First-principles data

revPBE run on TiCl2 [Fm-3m] finished: largest local magnetic moment (spin contribution) = 1.502 Bohr magnetons
DFT-PBEsol run on ordered Sr0.5Ca0.5TaO3 [Amm2, No. 38] finished: formation enthalpy = -2.89 eV atom⁻¹
DFT-r2SCAN run on K5Na(IO3)6 [P3, No. 143] finished: volume per atom = 17.6 Å³ per atom
DFT-PBEsol run on wurtzite GeC [P63mc, No. 186], at p = 3 GPa finished: volume per atom = 11.8 Å³ per atom
r²SCAN, from the optical spectrum run on HfZr2Sb3 [Cmcm, No. 63] finished: Drude plasma energy ħω_p = 2.13 eV
DFT-HSE06 run on sulvanite Cu3NbSe4 finished: calculated band gap = 2.20 eV; vs expt.: band gap 2.14 eV (powder, optical absorption)
DFT-PBE run on CsCl-type MgRh [Pm-3m, No. 221] finished: electronic density of states near the Fermi level (within about 0.2 eV) = 0.650 states/eV per atom, mean carrier speed at the Fermi energy = 5.815 10⁵ m/s
optB86b-vdW run on AlGaN2 [R-3m] finished: volume per atom = 8.9 Å³ per atom